Simulation summary

When wurtzite GaN in P63mc (at 8 GPa) is calculated with Tersoff (force field), the cell volume per atom is 11.0 Å3/atom. In experiments on GaN (P63mc) at ambient pressure, the volume is 11.52 Å³/atom (diffraction). When rhombohedral Sb in No. 166 (external pressure of 2 GPa) is calculated with PET-MAD-S 1.6 (machine-learned potential), the cell volume per atom is 30.0 Å3/atom. Measurements on Sb (R-3m) at ambient pressure find a volume of 30.14 Å³/atom (diffraction). We ran r²SCAN+rVV10 on Cs2Cu3Se3 in No. 8 and found that its cell volume per atom is 28.7 Å3/atom. We ran DFT (PBE) on YSi2 in No. 139 and found that its cell volume per atom is 21.7 Å3/atom. In experiments on YSi2 (P6/mmm), the volume is 17.53 Å³/atom (diffraction). We ran DFT (PBEsol) on Li2ZnAl2O5 in No. 9 and found that its cell volume per atom is 10.4 Å3/atom. We ran PBE+D3(BJ) on infinite-layer CaCuO2 (under biaxial strain of -1% in the (100) plane) and found that its cell volume per atom is 11.5 Å3/atom. We ran r2SCAN meta-GGA on LaNiBi2 in No. 129 and found that its cell volume per atom is 26.3 Å3/atom. When rhombohedral perovskite LaAlO3 is calculated with r2SCAN meta-GGA, the cell volume per atom is 10.9 Å3/atom. Experiment gives it a volume of 10.85 Å³/atom (diffraction). When NaAlSiTe4 in No. 23 is calculated with r²SCAN+rVV10, the cell volume per atom is 32.6 Å3/atom. When MoN in No. 194 is calculated with r2SCAN meta-GGA, the cell volume per atom is 10.0 Å3/atom. As measured, MoN (P63mc) has a volume of 10.01 Å³/atom (diffraction). When CdTe (under biaxial strain of +1% in the (001) plane) is calculated with PET-MAD-S 1.6+D3(BJ) (machine-learned potential), the cell volume per atom is 34.7 Å3/atom. Measurements on unstrained CdTe (F-43m) find a volume of 34.01 Å³/atom (diffraction). When Lu2Pt3Au3 in No. 166 is calculated with r2SCAN meta-GGA, the cell volume per atom is 17.8 Å3/atom. When Nb (under biaxial strain of +1.5% in the (001) plane) is calculated with DFT (PBEsol), the cell volume per atom is 17.8 Å3/atom. Measurements on unstrained Nb (Im-3m) find a volume of 18.56 Å³/atom (diffraction). When LaRh2B2C in I4/mmm is calculated with r2SCAN meta-GGA, the cell volume per atom is 13.0 Å3/atom. We ran HSE06 hybrid DFT on CdAs2 in No. 98 and found that its cell volume per atom is 25.5 Å3/atom. When TiMnGe in No. 189 is calculated with r2SCAN meta-GGA, the cell volume per atom is 15.2 Å3/atom. We ran DFT (PBE) on B2 TiRu in Pm-3m (+1% biaxial strain in the (110) plane) and found that its cell volume per atom is 14.9 Å3/atom. When unstrained TiRu (Pm-3m) is measured, the volume is 14.47 Å³/atom (diffraction). We ran optB86b-vdW on (Se8IBr)(IBr) in P1 and found that its cell volume per atom is 28.9 Å3/atom. We ran r2SCAN meta-GGA on ordered W0.8Mo0.2C in No. 187 and found that its cell volume per atom is 10.4 Å3/atom. We ran r²SCAN+rVV10 on K2ZnBi2 in No. 72 and found that its cell volume per atom is 41.2 Å3/atom. When Sr2IrH5 in No. 129 is calculated with DFT (PBE), the cell volume per atom is 14.1 Å3/atom. When Ir (external pressure of 5 GPa) is calculated with optB88-vdW, the cell volume per atom is 14.3 Å3/atom. As measured, Ir (Fm-3m) at ambient pressure has a volume of 14.15 Å³/atom (diffraction). When HfTaC2 in P4/mmm (1 + 1 superlattice) is calculated with DFT (PBEsol), the cell volume per atom is 11.5 Å3/atom. When Tl4SrS3 in I4/mcm is calculated with r2SCAN meta-GGA, the cell volume per atom is 27.3 Å3/atom. We ran DFT (PBE) on CsB3Br3 in No. 225 and found that its cell volume per atom is 30.8 Å3/atom. When CaSiN2 in No. 152 is calculated with r²SCANh, the cell volume per atom is 12.1 Å3/atom. Experimentally, CaSiN2 (Pbca) has a volume of 12.11 Å³/atom (150 K, diffraction). We ran DFT (PBEsol) on hcp Zr and found that its cell volume per atom is 22.5 Å3/atom. In the lab, Zr (P63/mmc) shows a volume of 23.28 Å³/atom (diffraction). When RbBiF4 in R-3m is calculated with r2SCAN meta-GGA, the cell volume per atom is 18.3 Å3/atom. We ran AM05 on CuAl3 in No. 139 and found that its cell volume per atom is 14.8 Å3/atom. We ran r2SCAN meta-GGA on L12 PdCu3 in Pm-3m (+0.8% biaxial strain in the (001) plane) and found that its cell volume per atom is 12.4 Å3/atom. In the lab, unstrained PdCu3 (Pm-3m) shows a volume of 12.56 Å³/atom (diffraction). When galena (PbS) in Fm-3m (started as Pmmn) is calculated with r²SCAN+SOC, the cell volume per atom is 26.3 Å3/atom. Experiment gives it a volume of 25.98 Å³/atom (200 K, diffraction). When ZnGaBS4 in I-4 is calculated with HSE06 hybrid DFT, the cell volume per atom is 18.1 Å3/atom.